Simulation summary

Ag4In3 (I4/mmm, #139) by DFT-r2SCAN -> energy above hull 44 meV/atom, cohesive energy 2.68 eV/atom, states at Fermi level 0.29 per eV per atom, unenhanced Sommerfeld coefficient 4.76 mJ/(mol K²), density 9.19 g/cm³
VNbCN (C2/m, #12), under 9 GPa pressure by PBEsol+DMFT -> electronic heat capacity coefficient γ 4.288 mJ/(mol K²)
AgRhSnS4 (Imma, #74) by DFT-r2SCAN -> vibrational entropy (50 K) 21.0 J/(mol K), vibrational entropy (100 K) 63.0 J/(mol K), vibrational entropy (200 K) 142.1 J/(mol K), vibrational entropy (298 K) 201.6 J/(mol K), vibrational entropy (600 K) 316.4 J/(mol K), vibrational entropy (1000 K) 403.9 J/(mol K)
La3RuZn2 (P4/mmm, #123), (001) plane strained biaxially by -2.4% by PBEsol+DMFT -> electronic heat capacity coefficient γ 15.744 mJ/(mol K²)
Ag6PtF12 (R-3, #148) by DFT-r2SCAN -> isochoric heat capacity (50 K) 160 J/(mol K), isochoric heat capacity (100 K) 283 J/(mol K), isochoric heat capacity (200 K) 390 J/(mol K), isochoric heat capacity (298 K) 428 J/(mol K), isochoric heat capacity (600 K) 462 J/(mol K), isochoric heat capacity (1000 K) 469 J/(mol K)
β-strontium dibromide (SrBr2) (Fm-3m, #225) by r2SCAN, harmonic -> ratio of the lowest phonon gap's upper edge to its lower (1 if there is no gap) by r2SCAN 1, zero-point energy by r2SCAN 17.2 meV per atom, vibrational entropy at 298 K by r2SCAN 141.3 J/(mol K) [measured: SrBr2 (P4/n): standard entropy = 141.4 J/(mol K) (298.15 K)]
HfZr3Pd2 (P4mm, #99) by DFT-r2SCAN -> energy above hull 0.0 meV/atom, cohesive energy 5.77 eV/atom, states at Fermi level 0.60 per eV per atom, unenhanced Sommerfeld coefficient 8.52 mJ/(mol K²), density 9.29 g/cm³, formation energy with spin-orbit coupling -0.497 eV/atom
Ni2Al3 (P63/mmc, #194) by PBEsol+DMFT -> electronic heat capacity coefficient γ 5.500 mJ/(mol K²)
Nb2Co7 (Fmmm, #69) by DFT-r2SCAN -> vibrational entropy (50 K) 17.1 J/(mol K), vibrational entropy (100 K) 77.4 J/(mol K), vibrational entropy (200 K) 190.8 J/(mol K), vibrational entropy (298 K) 270.9 J/(mol K), vibrational entropy (600 K) 421.2 J/(mol K), vibrational entropy (1000 K) 534.6 J/(mol K)
SrLaO2(O2) (Cm, #8) by DFT-r2SCAN -> isochoric heat capacity (50 K) 30.6 J/(mol K), isochoric heat capacity (100 K) 72.0 J/(mol K), isochoric heat capacity (200 K) 112.2 J/(mol K), isochoric heat capacity (298 K) 127.2 J/(mol K), isochoric heat capacity (600 K) 141.6 J/(mol K), isochoric heat capacity (1000 K) 146.4 J/(mol K)
SrIn4 (Cmcm, #63) by DFT-r2SCAN -> energy above hull 77 meV/atom, cohesive energy 2.61 eV/atom, states at Fermi level 0.49 per eV per atom, unenhanced Sommerfeld coefficient 5.80 mJ/(mol K²), density 6.39 g/cm³
BaNiTeO6 (P312) by r2SCAN+U, harmonic -> ratio of the lowest phonon gap's upper edge to its lower (1 if there is no gap) by r2SCAN+U 1.07, zero-point energy by r2SCAN+U 72.4 meV per atom, vibrational entropy at 298 K by r2SCAN+U 169.2 J/(mol K)
CoMnN2 (I-42d, #122) by DFT-r2SCAN -> energy above hull 52 meV/atom, cohesive energy 4.63 eV/atom, states at Fermi level 0.27 per eV per atom, unenhanced Sommerfeld coefficient 2.56 mJ/(mol K²), density 5.74 g/cm³
zinc-blende indium monoarsenide (InAs) by r2SCAN+rVV10 -> volume at 300 K 28.29 Å³/atom, density at 300 K 5.57 g/cm³, static bulk modulus 60 GPa, bulk modulus at 0 K 59 GPa, bulk modulus at 300 K 59 GPa, heat capacity at constant pressure at 300 K 47.6 J/(mol K) [measured: volume = 27.79 Å³/atom (diffraction), density = 5.7 g/cm³ (zincblende, 298 K), bulk modulus = 60 GPa (zincblende), heat capacity = 47.8 J/(mol K) (single crystal, 298 K)]
C15b ZrNi5 by PBEsol+DMFT at 600 K with a fixed double counting, paramagnetic -> paramagnet's gap by DMFT 0.0 eV, mass enhancement by DMFT 1.74, electronic heat capacity coefficient γ by DMFT, per formula unit 32.1 mJ/(mol K²), largest instantaneous local moment along one axis by DMFT 1.03 μB, paramagnet's largest lasting local moment along one axis by DMFT 0.36 μB [measured: band gap = 0 eV (AuBe5 type, a metal, no gap), Sommerfeld coefficient = 34.5 mJ/(mol K²) (AuBe5 type)]
Hf2Fe2Al (Cmmm) by DFT-r2SCAN -> energy above hull 190 meV/atom, cohesive energy 5.29 eV/atom, states at Fermi level 0.57 per eV per atom, unenhanced Sommerfeld coefficient 6.70 mJ/(mol K²), density 9.95 g/cm³, formation energy with spin-orbit coupling -0.162 eV/atom
Ag2Ga2Te3Se (C2, #5) by r2SCAN+rVV10 -> isochoric heat capacity (50 K) 92.8 J/(mol K), isochoric heat capacity (100 K) 150.4 J/(mol K), isochoric heat capacity (200 K) 184.0 J/(mol K), isochoric heat capacity (298 K) 192.0 J/(mol K), isochoric heat capacity (600 K) 197.6 J/(mol K), isochoric heat capacity (1000 K) 199.2 J/(mol K)
TiAu4 (I4/m) by PBEsol+DMFT -> electronic heat capacity coefficient γ 8.210 mJ/(mol K²)
Dy5NiPb3 (P63/mcm, #193) by DFT-r2SCAN (remark: 4f levels left out) -> energy above hull 15 meV/atom, states at Fermi level 0.75 per eV per atom, unenhanced Sommerfeld coefficient 16.02 mJ/(mol K²), density 10.32 g/cm³, formation energy with spin-orbit coupling -0.677 eV/atom
MgMnCu4Ga2 (P4/mmm) by DFT-r2SCAN -> energy above hull 56 meV/atom, cohesive energy 3.41 eV/atom, states at Fermi level 0.25 per eV per atom, unenhanced Sommerfeld coefficient 4.64 mJ/(mol K²), density 7.34 g/cm³
Ba6MgAl2 (Immm) by DFT-r2SCAN -> energy above hull 49 meV/atom, cohesive energy 2.43 eV/atom, states at Fermi level 0.72 per eV per atom, unenhanced Sommerfeld coefficient 15.21 mJ/(mol K²), density 3.51 g/cm³
VPt2Ni2 (C2/m, #12) by PBEsol+DMFT -> electronic heat capacity coefficient γ 20.920 mJ/(mol K²)
RhPtAl2 (I4/mmm, #139) by DFT-r2SCAN -> energy above hull 59 meV/atom, cohesive energy 5.66 eV/atom, states at Fermi level 0.24 per eV per atom, unenhanced Sommerfeld coefficient 2.28 mJ/(mol K²), density 10.6 g/cm³, formation energy with spin-orbit coupling -1.065 eV/atom
YSc5N6 (C2/m, #12) by DFT-r2SCAN -> vibrational entropy (50 K) 4 J/(mol K), vibrational entropy (100 K) 30 J/(mol K), vibrational entropy (200 K) 116 J/(mol K), vibrational entropy (298 K) 198 J/(mol K), vibrational entropy (600 K) 379 J/(mol K), vibrational entropy (1000 K) 526 J/(mol K)